## KLiSe (P4/nmm)
PBEsol results
mean linear thermal expansion coefficient at 300 K: 27.72 10⁻⁶/K
mean Grüneisen parameter at 300 K: 1.352
heat capacity at constant pressure at 300 K: 71.67 J/(mol K)
entropy at 298.15 K: 101.85 J/(mol K)

## GaTlCu2Se4 (No. 82)
PET-OMAD-S (machine-learned potential) results
mean linear thermal expansion coefficient at 300 K: 9.181 10⁻⁶/K
mean Grüneisen parameter at 300 K: 0.974
heat capacity at constant pressure at 300 K: 192.64 J/(mol K)
entropy at 298.15 K: 320.72 J/(mol K)

## rock-salt SnAs (Fm-3m), at 4 GPa
PET-OMAD-S (machine-learned potential) results
mean linear thermal expansion coefficient at 300 K: 13.33 10⁻⁶/K
mean Grüneisen parameter at 300 K: 1.913
heat capacity at constant pressure at 300 K: 49.56 J/(mol K)
entropy at 298.15 K: 82.88 J/(mol K)

## Ti2NiPtGe2 (P-4m2)
r2SCAN results
mean linear thermal expansion coefficient at 300 K: 7.464 10⁻⁶/K
mean Grüneisen parameter at 300 K: 1.552
heat capacity at constant pressure at 300 K: 138.54 J/(mol K)
entropy at 298.15 K: 168.24 J/(mol K)

## Pd3NiSi8 (No. 221)
r2SCAN results
mean linear thermal expansion coefficient at 300 K: 10.57 10⁻⁶/K
mean Grüneisen parameter at 300 K: 1.822
heat capacity at constant pressure at 300 K: 274.4 J/(mol K)
entropy at 298.15 K: 320.0 J/(mol K)

## Na7KSe4 (No. 215)
PET-OMAD-S (machine-learned potential) results
mean linear thermal expansion coefficient at 300 K: 30.48 10⁻⁶/K
mean Grüneisen parameter at 300 K: 1.441
heat capacity at constant pressure at 300 K: 300.4 J/(mol K)
entropy at 298.15 K: 468.4 J/(mol K)

## RuNb3 (No. 223)
PET-OMAD-S (machine-learned potential) results
mean linear thermal expansion coefficient at 300 K: 6.108 10⁻⁶/K
mean Grüneisen parameter at 300 K: 1.478
heat capacity at constant pressure at 300 K: 96.08 J/(mol K)
entropy at 298.15 K: 137.16 J/(mol K)

## chalcopyrite magnesium germanium phosphide (MgGeP2)
PBEsol results
mean linear thermal expansion coefficient at 300 K: 3.016 10⁻⁶/K
mean Grüneisen parameter at 300 K: 0.374
heat capacity at constant pressure at 300 K: 87.32 J/(mol K)
entropy at 298.15 K: 105.44 J/(mol K)

## Mg2BaAs2 (No. 12)
r2SCAN results
mean linear thermal expansion coefficient at 300 K: 12.27 10⁻⁶/K
mean Grüneisen parameter at 300 K: 1.270
heat capacity at constant pressure at 300 K: 118.90 J/(mol K)
entropy at 298.15 K: 169.40 J/(mol K)

## Ga2AgCuO4 (No. 10)
PET-OMAD-S (machine-learned potential) results
mean linear thermal expansion coefficient at 300 K: 7.908 10⁻⁶/K
mean Grüneisen parameter at 300 K: 1.216
heat capacity at constant pressure at 300 K: 160.08 J/(mol K)
entropy at 298.15 K: 182.56 J/(mol K)

## magnesia (MgO) (No. 216)
PBEsol results
mean linear thermal expansion coefficient at 300 K: 5.322 10⁻⁶/K
mean Grüneisen parameter at 300 K: 0.752
heat capacity at constant pressure at 300 K: 36.82 J/(mol K)
entropy at 298.15 K: 30.32 J/(mol K)
measured: MgO (Fm-3m): linear thermal expansion coefficient = 13.8 10⁻⁶/K (293 to 1273 K), Grüneisen parameter = 1.55, standard entropy = 27 J/(mol K) (298.15 K, evaluated compilation); MgO (phase not stated): heat capacity = 37.4 J/(mol K) (273 to 373 K, mean over 0 to 100 C)

## perovskite potassium trifluorozincate (KZnF3)
PBEsol results
mean linear thermal expansion coefficient at 300 K: 15.55 10⁻⁶/K
mean Grüneisen parameter at 300 K: 1.339
heat capacity at constant pressure at 300 K: 115.05 J/(mol K)
entropy at 298.15 K: 150.25 J/(mol K)
measured: linear thermal expansion coefficient = 15 10⁻⁶/K (295 K, X-ray diffraction)

## Al3AgCu2O6 (No. 12)
PET-OMAD-S (machine-learned potential) results
mean linear thermal expansion coefficient at 300 K: 7.308 10⁻⁶/K
mean Grüneisen parameter at 300 K: 1.238
heat capacity at constant pressure at 300 K: 219.0 J/(mol K)
entropy at 298.15 K: 208.4 J/(mol K)

## Ru2SrP2 (No. 139)
PBEsol results
mean linear thermal expansion coefficient at 300 K: 9.675 10⁻⁶/K
mean Grüneisen parameter at 300 K: 1.029
heat capacity at constant pressure at 300 K: 112.80 J/(mol K)
entropy at 298.15 K: 139.55 J/(mol K)

## calcium ruthenium trioxide (CaRuO3) (No. 63)
PBEsol results
remark: doubtful: a missing or small moment may come from starting with too little spin, or none
mean linear thermal expansion coefficient at 300 K: 8.732 10⁻⁶/K
mean Grüneisen parameter at 300 K: 1.492
heat capacity at constant pressure at 300 K: 102.15 J/(mol K)
entropy at 298.15 K: 96.00 J/(mol K)

## lead(II) fluoride (PbF2) (No. 225)
r2SCAN results
mean linear thermal expansion coefficient at 300 K: 24.82 10⁻⁶/K
mean Grüneisen parameter at 300 K: 2.580
heat capacity at constant pressure at 300 K: 74.82 J/(mol K)
entropy at 298.15 K: 109.92 J/(mol K)
measured: linear thermal expansion coefficient = 29 10⁻⁶/K (β, 300 K), Grüneisen parameter = 2.08 (fluorite, thermal expansion data), heat capacity = 74.28 J/(mol K) (fluorite, 300 K), standard entropy = 27.35 cal/(mol K) (β, 298 K)

## M'-LuTaO4 (P2/c)
r2SCAN results
mean linear thermal expansion coefficient at 300 K: 9.726 10⁻⁶/K
mean Grüneisen parameter at 300 K: 1.480
heat capacity at constant pressure at 300 K: 114.78 J/(mol K)
entropy at 298.15 K: 119.64 J/(mol K)

## chalcopyrite cadmium silicon arsenide (CdSiAs2)
PBEsol results
mean linear thermal expansion coefficient at 300 K: 4.606 10⁻⁶/K
mean Grüneisen parameter at 300 K: 0.584
heat capacity at constant pressure at 300 K: 91.24 J/(mol K)
entropy at 298.15 K: 135.68 J/(mol K)
measured: standard entropy = 150.8 J/(mol K)

## PtTiSi (No. 216)
PBEsol results
mean linear thermal expansion coefficient at 300 K: 6.320 10⁻⁶/K
mean Grüneisen parameter at 300 K: 1.543
heat capacity at constant pressure at 300 K: 67.14 J/(mol K)
entropy at 298.15 K: 78.27 J/(mol K)

## LuZrRu2 (Fm-3m)
PBEsol results
mean linear thermal expansion coefficient at 300 K: 7.540 10⁻⁶/K
mean Grüneisen parameter at 300 K: 1.683
heat capacity at constant pressure at 300 K: 97.64 J/(mol K)
entropy at 298.15 K: 139.32 J/(mol K)

## Al8PtPd3 (No. 221)
r2SCAN results
mean linear thermal expansion coefficient at 300 K: 9.005 10⁻⁶/K
mean Grüneisen parameter at 300 K: 1.535
heat capacity at constant pressure at 300 K: 279.5 J/(mol K)
entropy at 298.15 K: 344.5 J/(mol K)

## thortveitite (Sc2Si2O7) (C2/m)
PET-OMAD-S (machine-learned potential) results
mean linear thermal expansion coefficient at 300 K: 1.730 10⁻⁶/K
mean Grüneisen parameter at 300 K: 0.342
heat capacity at constant pressure at 300 K: 186.2 J/(mol K)
entropy at 298.15 K: 167.3 J/(mol K)
measured: linear thermal expansion coefficient = 5.37 10⁻⁶/K (ceramic, 298 to 1723 K)

## Sc4CuRu3 (Im-3m)
PET-OMAD-S (machine-learned potential) results
mean linear thermal expansion coefficient at 300 K: 9.947 10⁻⁶/K
mean Grüneisen parameter at 300 K: 1.575
heat capacity at constant pressure at 300 K: 189.84 J/(mol K)
entropy at 298.15 K: 252.96 J/(mol K)

## Pd2SrAs2 (No. 69)
r2SCAN results
mean linear thermal expansion coefficient at 300 K: 17.51 10⁻⁶/K
mean Grüneisen parameter at 300 K: 2.302
heat capacity at constant pressure at 300 K: 126.75 J/(mol K)
entropy at 298.15 K: 211.70 J/(mol K)
measured: Pd2SrAs2 (I4/mmm): heat capacity = 124 J/(mol K) (300 K, relaxation calorimetry)

## GaIn2Ag3O6 (No. 12)
PBEsol results
mean linear thermal expansion coefficient at 300 K: 7.043 10⁻⁶/K
mean Grüneisen parameter at 300 K: 1.086
heat capacity at constant pressure at 300 K: 247.0 J/(mol K)
entropy at 298.15 K: 303.0 J/(mol K)

## rhodium aluminide (RhAl) (No. 123)
PBEsol results
mean linear thermal expansion coefficient at 300 K: 8.671 10⁻⁶/K
mean Grüneisen parameter at 300 K: 1.957
heat capacity at constant pressure at 300 K: 45.46 J/(mol K)
entropy at 298.15 K: 50.28 J/(mol K)

## beryllium telluride (BeTe) (No. 216)
r2SCAN results
mean linear thermal expansion coefficient at 300 K: 7.736 10⁻⁶/K
mean Grüneisen parameter at 300 K: 0.916
heat capacity at constant pressure at 300 K: 41.68 J/(mol K)
entropy at 298.15 K: 52.54 J/(mol K)
measured: linear thermal expansion coefficient = 7.66 10⁻⁶/K (300 K, handbook value)

## Ni8WMo (No. 83)
PET-OMAD-S (machine-learned potential) results
mean linear thermal expansion coefficient at 300 K: 9.449 10⁻⁶/K
mean Grüneisen parameter at 300 K: 1.956
heat capacity at constant pressure at 300 K: 234.6 J/(mol K)
entropy at 298.15 K: 283.8 J/(mol K)

## Cr3Si-type SnMo3
r2SCAN results
mean linear thermal expansion coefficient at 300 K: 6.485 10⁻⁶/K
mean Grüneisen parameter at 300 K: 1.890
heat capacity at constant pressure at 300 K: 95.88 J/(mol K)
entropy at 298.15 K: 122.20 J/(mol K)

## Al2AgCuSe4 (No. 82)
r2SCAN results
mean linear thermal expansion coefficient at 300 K: 7.543 10⁻⁶/K
mean Grüneisen parameter at 300 K: 0.898
heat capacity at constant pressure at 300 K: 185.36 J/(mol K)
entropy at 298.15 K: 284.08 J/(mol K)

## A15 Mo3Ge
PBEsol results
mean linear thermal expansion coefficient at 300 K: 6.284 10⁻⁶/K
mean Grüneisen parameter at 300 K: 1.853
heat capacity at constant pressure at 300 K: 94.44 J/(mol K)
entropy at 298.15 K: 113.36 J/(mol K)

## PtO (P42/mmc)
r2SCAN results
mean linear thermal expansion coefficient at 300 K: 4.514 10⁻⁶/K
mean Grüneisen parameter at 300 K: 1.145
heat capacity at constant pressure at 300 K: 38.26 J/(mol K)
entropy at 298.15 K: 43.78 J/(mol K)